r2SCAN+rVV10 predicts that aluminum metaphosphate (space group P2_1/c) has a volumetric mass density of 2.14 g/cm^3, an E_compound − E_competing phases of 22 meV per atom and a crystal binding energy relative to isolated atoms of 5.65 eV per atom. In experiments on AlP3O9 (tetragonal), the density is 2.78 g/cm³.

r2SCAN predicts that Al3CoGd2 (space group P6_3/mmc) has a largest atom-resolved magnetic moment of 7.32 μ_B, a net magnetization of 1.44 T, an absolute DOS spin polarization at EF of 18 % and an energy change from FM to the most stable non-FM ordering of -28 meV per magnetic atom.

PBE+D3(BJ) gives a nanosheet of 3R-molybdenum disulphide (space group R3m) (thickness 1 layer) a cleavage energy Ecl of 0.53 J/m².

HSEsol predicts that AgBiSnSe3 (space group R3m) has a magnetization M of 0.00 Bohr magnetons per atom.

PBE predicts that AgCaAs (space group P4/nmm) has a ΔHf of -0.74 eV per atom.

r2SCAN gives cubic perovskite barium tin oxide a computed direct band gap of 2.05 eV. As measured, it has a smallest direct gap of 3.1 eV (cubic perovskite, single crystal, optical transmission).

LAK predicts that ZnNa5SiP (space group P-6m2) has an atomic volume of 21.4 Å^3/atom.

HSE06 gives SnIF (space group Pnma) a computed E_gap of 2.92 eV.

TASK gives monoclinic zirconium dioxide (space group P2_1/c) (pressure: 6 GPa) (remark: doubtful) a CBM effective mass of 1.51 m0.

HSE06@PBE predicts that ordered Mg0.2Zn0.8O (space group P3m1) (ordered P3m1 structure with 10% unlike-atom pairs) has a computed E_gap of 2.72 eV. When Mg0.2Zn0.8O (wurtzite, P63mc) is measured, the band gap is 3.58 eV (film, 300 K, UV-Vis transmittance and reflectance).

PET-MAD-S 1.6 (machine-learned potential) predicts that lithium zinc phosphide (space group F-43m) has a mean κ_lat (T = 300 K) of 9.489 W m⁻¹ K⁻¹ and a κl,avg (300 K, no isotope scattering) of 9.759 W m⁻¹ K⁻¹.

HSE06+D3 predicts that KNaH2 (space group I41/amd) has a magnetization M of 0.00 Bohr magnetons per atom.

r2SCAN, for the best-conducting or the mean polarisation predicts that In3CuLi5 (space group P3m1) (remark: above a zero of ε1 at 2.33 eV that is too damped to count) has a first plasmon energy Ep (best-conducting or mean polarisation) of 11.57 eV.

GW (G0W0@PBEsol) gives BN (space group Fmm2) (-0.5% biaxial strain in the (010) plane) a computed E_gap of 5.06 eV. In experiments on unstrained BN (hexagonal, P63/mmc), the band gap is 6.4 eV (approximate).

r2SCAN predicts that LiRhSi (space group Pnma) has a magnetization M of 0.00 Bohr magnetons per atom.

r2SCAN predicts that ordered Ba0.5Sr0.5Sn2As2 (space group P-6m2) (NM calculation) has a volumetric mass density of 5.75 g/cm^3, a crystal binding energy relative to isolated atoms of 3.44 eV per atom and a DOS(EF) of 0.02 per eV per atom.

r2SCAN+rVV10 gives NiAs-type chromium monotelluride (space group P6_3/mmc) a largest atom-resolved magnetic moment of 3.84 μ_B, a net magnetization of 1.00 T, an absolute DOS spin polarization at EF of 100 % and an energy change from FM to the most stable non-FM ordering of 83 meV per magnetic atom. Experiment gives CrTe (P63/mmc) an ordered moment of 2.45 μB (NiAs type, for Cr) and a saturation magnetisation of 0.31 T (hexagonal pyrrhotite structure, 298 K).

mBJ gives zinc-blende indium(III) antimonide a computed difference between the lowest direct gap and the fundamental band gap in mBJ of 0.00 eV.

LDA predicts that SnAgNi2 (space group Fm-3m) has a density of electronic states g(E) within roughly 0.2 eV on either side of the Fermi level of 0.547 states/eV per atom and a mean magnitude of the group velocity on the Fermi surface of 6.337 10⁵ m/s.

r2SCAN+rVV10 predicts that lithium aluminum telluride (space group P4_12_12) has an atomic volume of 30.7 Å^3/atom.

PBE gives lanthanum yttrium sulfide (space group P3m1) a computed smallest valence-to-conduction band gap at the same k-point of 2.251 eV. Measurements on LaYS3 (P21/m) find a band gap of 2.0 eV (at an unstated temperature).

r2SCAN gives Ni4SrGe3 (space group P4/mmm) a volumetric mass density of 7.08 g/cm^3, a crystal binding energy relative to isolated atoms of 4.35 eV per atom and a DOS(EF) of 0.60 per eV per atom.

r2SCAN+rVV10, from the optical spectrum gives TaCoSi (space group Pnma) a Drude plasma frequency of 1.53 eV.

PBEsol predicts that TiSiC2 (space group P-4m2) has an incompressibility of 192 GPa.

HSE06 predicts that Zn3AcN3 (space group R-3) has a magnetization M of 0.00 Bohr magnetons per atom.

PW91 predicts that MgGeO2 (space group R-3m) (remark: doubtful: it includes the strain energy of another functional's geometry) has a ΔHf of -1.64 eV per atom.

r2SCAN predicts that CaCdC2O6 (space group R-3) has a ΔHf of -1.97 eV per atom.

r2SCAN gives TlEr7 (space group Fm-3m) (remark: 4f moments left out) a magnetization M of 0.00 Bohr magnetons per atom.

derived from HSE06 and from r2SCAN's bands fitted to HSE06's (with spin-orbit coupling) predicts that CuLi3S2 (space group P-4m2) (temperature: 300, bands: hse06, carriers: holes, doping: 19) has a computed band gap with SOC of 3.36 eV.

r2SCAN predicts that V4Cu3KO12 (space group Im-3) has a volumetric mass density of 5.41 g/cm^3, an E_compound − E_competing phases of 77 meV per atom, a crystal binding energy relative to isolated atoms of 5.27 eV per atom and a DOS(EF) of 0.24 per eV per atom.

r2SCAN gives ditantalum nitride (space group P-3m1) (-3.6% strain applied along the [0001] axis) a computed E_gap of 0.00 eV. Experiment gives unstrained Ta2N (hexagonal, P63/mmc) a band gap of 0 eV (metallic, no gap).

r2SCAN gives NaSrU2N5 (space group P4/mmm) an atomic volume of 15.5 Å^3/atom.